LuScO3 (space group P63cm)
functional: DFT-r2SCAN
spontaneous polarization: 7.8 μC/cm²
upper limit of the energy barrier to polarisation reversal: 2.3 meV per atom
polar double-well depth (upper bound): 2.3 meV per atom
upper limit of the intrinsic coercive field: 5.6 MV/cm
nonpolar reference energy per atom above the polar state: 2.3 meV per atom

Ta2Ni3B2 (space group Cmmm)
functional: DFT-r2SCAN
principal component of the electric field gradient at the tantalum site: -6.48 ×10²¹ V/m²
tantalum electric field gradient (EFG) asymmetry parameter: 0.02
absolute value of the nuclear quadrupole coupling constant of tantalum: 497 MHz
maximum tantalum nuclear quadrupole resonance (NQR) frequency: 106 MHz
principal component of the electric field gradient at the boron site: 0.12 ×10²¹ V/m²
boron electric field gradient (EFG) asymmetry parameter: 0.62

Hf3Mn2Co (space group Pmmm)
functional: DFT-r2SCAN
occupation n_5d per Hf atom: 3.2
centre of gravity of the occupied Hf 5d states with respect to the Fermi energy: -2.26 eV
occupation n_3d per Mn atom: 5.9
centre of gravity of the occupied Mn 3d states with respect to the Fermi energy: -1.83 eV
occupation n_3d per Co atom: 7.8
centre of gravity of the occupied Co 3d states with respect to the Fermi energy: -2.33 eV

LaCuS2 (space group P21/c), hydrogen interstitial
functional: DFT-HSE06
(+/-) defect level above the top of the valence band: 1.20 eV
(+/-) defect level below the bottom of the conduction band: 0.99 eV

TaPt8Al2 (space group C2/m)
functional: DFT-r2SCAN
unscreened free-carrier plasma energy ħω_p: 3.04 eV
smallest principal value of unscreened ħω_p: 2.52 eV
solar absorptance of an opaque sample: 42 %
luminous transmittance of a 10 nm thick film: 17 %
hyperbolic spectral bandwidth Δ(ħω): 0.00 eV
average imaginary part of the interband relative permittivity (800–2500 nm): 41

tetragonal thallium monoselenide, structure relaxed with r2SCAN+rVV10
functional: QSGW
computed bandgap: 1.0 eV
measured: band gap = 0.73 eV (tetragonal, single crystal, indirect, optical absorption)

Bi2Se2Te (space group I4/mmm)
functional: DFT-HSE06
mean atomic volume: 30 A^3/atom
measured: Bi2Se2Te (R-3m): volume = 29.43 Å³/atom (diffraction)

RbLi7Si2O8 (space group C2/m)
functional: DFT-r2SCAN
ratio of bulk to shear moduli (K/G): 1.66
longitudinal elastic wave velocity (vl): 6.73 km/s
shear wave velocity: 3.89 km/s
Debye sound velocity vD: 4.32 km/s
Debye temp.: 585 K
lower limit of lattice thermal conductivity: 1.7 W m⁻¹ K⁻¹

Au4Al (space group Cmmm), (010) facet, thickness t = 19.5 Å
functional: DFT-HSE06
electronic density of states near the Fermi level (within about 0.2 eV): 0.237 states/eV per atom

Sc6Si2SbSe3 (space group C2/m)
functional: DFT-r2SCAN
bulk modulus K: 78 GPa

As2TeSe2 (space group R-3m), holes
functional: r²SCAN + SOC
remark: The undoped crystal's own electrons and holes change the coefficient by 10 μV/K or more up to 10¹⁹ per cm³ at 600 K and up to 10²⁰ at 900 K, and the second set's often at heavier doping and lower temperature too. Those values, of which some even have their sign reversed, hang on the gap, and on giving electrons and holes the same relaxation time. r2SCAN usually makes a gap too narrow. HSE06 gives these bands a gap of 0.52 eV
S (300 K, doping 1e+18 cm⁻³): 516 μV K⁻¹
S (300 K, doping 1e+19 cm⁻³): 325 μV K⁻¹
S (300 K, doping 1e+20 cm⁻³): 154 μV K⁻¹
S (300 K, doping 1e+21 cm⁻³): 56 μV K⁻¹

bixbyite indium(III) oxide (space group Ia-3), aluminum on the indium site next to tungsten on the indium site
functional: DFT-HSE06
net spin moment at charge +3: 0 μB

PoHgSe2 (space group C2/m), sheet, 2 layers thick
functional: HSE06+D3
avg. NN distance rNN: 2.581 Å
geometric thickness (center to center of the outermost atoms): 6.663 Å
average layer-to-layer distance: 3.953 Å

Ti6P2N (space group C2/m)
functional: DFT-r2SCAN
bulk modulus K: 171 GPa

Zn3BeTe4 (space group I-42m)
functional: r²SCAN and r²SCAN+rVV10
static dielectric constant κ: 10

BaSbAsO6 (space group P312), at 300 K
functional: DFT-r2SCAN
phonon thermal conductivity in the a direction inside one 100 nm grain: 7.1 W m⁻¹ K⁻¹
κL along b in a single 100 nm grain: 7.1 W m⁻¹ K⁻¹
lattice thermal conductivity κL of an individual 100 nm crystallite along the c axis: 2.9 W m⁻¹ K⁻¹

DyPt3B (space group P4mm)
functional: DFT-r2SCAN
u_rms of Dy along c at 298 K: 0.107 Å
rms vibrational amplitude of dysprosium in a direction perpendicular to c at 298 K: 0.077 Å
u_rms of Pt along c at 298 K: 0.078 Å
rms vibrational amplitude of platinum in a direction perpendicular to c at 298 K: 0.068 Å
u_rms of B along c at 298 K: 0.083 Å
rms vibrational amplitude of boron in a direction perpendicular to c at 298 K: 0.087 Å

B2 CoGa (space group Pm-3m), -0.75% isotropic strain within the (111) plane
functional: DFT-HSE06
mean atomic volume: 11 A^3/atom
measured: unstrained CoGa (Pm-3m): volume = 11.92 Å³/atom (diffraction)

EuAl2Se2S2 (space group Cccm)
functional: r²SCAN+rVV10
principal component of the electric field gradient at the europium site: 6.57 ×10²¹ V/m²
europium electric field gradient (EFG) asymmetry parameter: 0.28
absolute value of the nuclear quadrupole coupling constant of europium: 143 MHz
maximum europium nuclear quadrupole resonance (NQR) frequency: 42.4 MHz
principal component of the electric field gradient at the aluminum site: -1.18 ×10²¹ V/m²
aluminum electric field gradient (EFG) asymmetry parameter: 0.27

D03 Cu3Al
functional: anisotropic Eliashberg theory in r²SCAN
anisotropic Eliashberg Tc (r2SCAN): 0.0 K

Ba2PdCmO6 (space group Fm-3m)
functional: DFT-r2SCAN
principal component of the electric field gradient at the barium site: 0.00 ×10²¹ V/m²
principal component of the electric field gradient at the palladium site: 0.00 ×10²¹ V/m²
principal EFG component Vzz at the Cm nucleus: 0.00 ×10²¹ V/m²
principal component of the electric field gradient at the oxygen site: 12.0 ×10²¹ V/m²
oxygen electric field gradient (EFG) asymmetry parameter: 0.00
absolute value of the nuclear quadrupole coupling constant of oxygen: 7.44 MHz

ReO3-type tungsten(VI) oxide
functional: DFT-r2SCAN
computed bandgap: 0.9 eV
measured: WO3 (P21/c): band gap = 2.8 eV (approximate)

BaAg2O4 (space group I41/a)
functional: DFT-r2SCAN
frequency of the strongest IR mode: 582 cm-1
integrated molar absorption coefficient of the strongest IR band: 1205 km/mol
total infrared absorption intensity: 3136 km/mol
wavenumber of the highest-lying longitudinal polar phonon: 636 cm-1

LiTaO2F2 (space group P21/c)
functional: DFT-r2SCAN
formation energy from the elements: -3.2 eV atom⁻¹

Sc5Si2Se2 (space group Cmce)
functional: DFT-r2SCAN
largest atom-resolved magnetic moment: 0.38 μB
magnetisation μ0M: 0.15 T
Fermi-level spin polarization magnitude: 15 %
energy gain of the FM state over the most stable alternative spin configuration: 8 meV per magnetic atom

Sr2Ir4Ge3Sb (space group P-4m2)
functional: DFT-r2SCAN
maximum ρλ over the transport axes: 53.1 ×10⁻¹⁶ Ω m²

C15 TaCo2
functional: r²SCAN + SOC
spin-only magnetisation: 0.95 T

MnAuTe4 (space group C2/m)
functional: r²SCAN+rVV10
magnetisation μ0M: 0.26 T
spin polarisation P(EF): 37 %

Cu2CdSiS4 (space group Pmn21), Te substituting for S (site 2 of 3), 1 in 16
functional: optB86b-vdW
remark: doubtful: it includes the strain energy of another functional's geometry
substitutional energy: 1.5 eV

zinc telluride (ZnTe) (space group P63/mmc)
functional: AM05
electronic density of states near the Fermi level (within about 0.2 eV): 0.289 states/eV per atom
⟨vF⟩: 5.482 10⁵ m/s

C15H8ClFO2 (space group P-1)
functional: r²SCAN+rVV10
ratio of bulk to shear moduli (K/G): 2.91
longitudinal elastic wave velocity (vl): 3.47 km/s
shear wave velocity: 1.68 km/s
Debye sound velocity vD: 1.89 km/s
Debye temp.: 258 K
lower limit of lattice thermal conductivity: 0.80 W m⁻¹ K⁻¹

TiMo2Ge6 (space group C222)
functional: DFT-r2SCAN
elastic tensor component C44: 116 GPa
elastic tensor component C55: 111 GPa
elastic tensor component C66: 111 GPa